Computed values

ordered Mg0.5Zn0.5Zr (P4/mmm)
functional: DFT-PBEsol
electrical resistivity at 300 K: 28 μΩ-cm

V2NbSb (Ama2)
functional: DFT (r2SCAN)
remark: doubtful
electrical resistivity at 300 K: 126 μΩ-cm

RhPd3Bi8 (P2/m)
functional: DFT (r2SCAN)
electrical resistivity at 300 K: 24 μΩ-cm

TiZrSb (I4mm)
functional: DFT-PBEsol
electrical resistivity at 300 K: 46 μΩ-cm

WPt2Cu (Pmmm)
functional: DFT-PBEsol
electrical resistivity at 300 K: 13 μΩ-cm

Mo4Pt (R-3m)
functional: DFT (r2SCAN)
electrical resistivity at 300 K: 27 μΩ-cm

ZrMoGe4 (Cmmm), on the lattice of WMoGe4
functional: DFT (r2SCAN)
electrical resistivity at 300 K: 16 μΩ-cm

Pd4Au3In (I4/mmm)
functional: PBEsol + spin-orbit coupling
electrical resistivity at 300 K: 6 μΩ-cm

V6Sn2O (P-3m1)
functional: DFT (r2SCAN)
electrical resistivity at 300 K: 76 μΩ-cm

PrNi2B2C (I4/mmm)
functional: DFT (r2SCAN)
electrical resistivity at 300 K: 16 μΩ-cm
experimental value: resistivity = 33 μΩ cm (single crystal, in the basal plane, 295 K, dc four-probe)

ordered Mg0.5Cd0.5Ag (Fm-3m)
functional: DFT-PBEsol
electrical resistivity at 300 K: 4 μΩ-cm

RuRhGaGe (F-43m), using the RuCoGaGe cell parameters
functional: DFT-PBEsol
electrical resistivity at 300 K: 10 μΩ-cm